First-principles data

With r2SCAN+U, we obtain for orthorhombic aluminium molybdate a volume of 15 Å³/atom. With revTPSS, we obtain for La₅Sb₃ (P6₃/mcm) a volume of 32 Å³/atom. Calculations on CrF₂O (P4/mmm) with r2SCAN meta-GGA (remark: not the ground state) yield a volume of 13 Å³/atom. With r2SCAN meta-GGA, we obtain for Ga4AsP3 (Amm2) a volume of 22 Å³/atom. Calculations on CdHg4SeTe4 (Imm2) with r2SCAN+rVV10 yield a volume of 33 Å³/atom. With r2SCAN meta-GGA, we obtain for AuSiY₂ (Amm2) a volume of 23 Å³/atom. Calculations on Mn (Pm-3n) with MEAM (force field) yield a volume of 13 Å³/atom. In the lab, Mn (I-43m) shows a volume of 12.21 Å³/atom (298 K, diffraction). Calculations on Cu₅Rh₄ (I4/mmm) with r2SCAN meta-GGA yield a volume of 13 Å³/atom. With PET-OMat-S (machine-learned potential), we obtain for Cr₂N₄TiV (Pmm2) (pressurized to 3 GPa) a volume of 9 Å³/atom. With HSEsol, we obtain for AgBaCuGeSn (Imm2) a volume of 23 Å³/atom. Calculations on Mg5ZnO6 (P-6m2) (+1% biaxial strain in the (11-20) plane) with rigid-ion Morse (force field) yield a volume of 11 Å³/atom. With r2SCAN meta-GGA, we obtain for Sc4Au2In5 (P2/m) a volume of 22 Å³/atom. With r2SCAN+U, we obtain for FeO₆Sm₃ (Cmc2₁) a volume of 14 Å³/atom. With r2SCAN meta-GGA, we obtain for CrW₇ (R3̄m) a volume of 15 Å³/atom. With r2SCAN meta-GGA, we obtain for Ba₆O₁₇Sc₂Ti₄ (P6₃/mmc) a volume of 15 Å³/atom. With r2SCAN meta-GGA, we obtain for CaAu8Zn2 (C2/m) a volume of 18 Å³/atom. With r2SCAN+SOC, we obtain for ordered Ge₀.₅Si₁.₅C₃ (Cm) a volume of 10 Å³/atom. With DFT-LDA, we obtain for B2 ScZn (Pm-3m) a volume of 17 Å³/atom. When it is measured, the volume is 18.80 Å³/atom (diffraction). Calculations on Cs2KRbSeS (I212121) with r2SCAN meta-GGA yield a volume of 44 Å³/atom. Calculations on beryllium aluminium silicate (P6/mcc) with MS2 yield a volume of 12 Å³/atom. When it is measured, the volume is 11.64 Å³/atom (diffraction). With r2SCAN+U, we obtain for NiO₈P₂Pb₂ (P2₁/c) a volume of 13 Å³/atom. When it is measured, the volume is 13.26 Å³/atom (293 K, diffraction). With BEEF-vdW, we obtain for Te₂Zr₃ (I4/mmm) a volume of 27 Å³/atom. Calculations on Ca₂Ge₃Pd₄Si (P4̄m2) with r2SCAN meta-GGA yield a volume of 18 Å³/atom. Calculations on CsDyGeI₆ (P312) with r2SCAN+rVV10 yield a volume of 48 Å³/atom. Calculations on K2PtTeS (Imm2) with r2SCAN+rVV10 yield a volume of 28 Å³/atom. With PET-OMat-S (machine-learned potential), we obtain for Ag₃LiRu₂Sc₆ (I4mm) a volume of 19 Å³/atom. With r2SCAN meta-GGA, we obtain for Al₃O₅ (C2/m) a volume of 10 Å³/atom. Calculations on NbPd₂ (Immm) with DFT (PBEsol) yield a volume of 15 Å³/atom. Calculations on lukkulaisvaaraite (Ag₂Pd₁₄Te₉) with r2SCAN meta-GGA yield a volume of 20 Å³/atom. Measurements on it find a volume of 18.98 Å³/atom (diffraction). With r2SCAN+rVV10, we obtain for In3SbSe6 (P21/m) a volume of 26 Å³/atom. With r2SCAN meta-GGA, we obtain for Sr2AlS3 (P2) a volume of 27 Å³/atom. With HSE06 hybrid DFT, we obtain for Ni₄Pb₄Y₃ (Immm) a volume of 21 Å³/atom.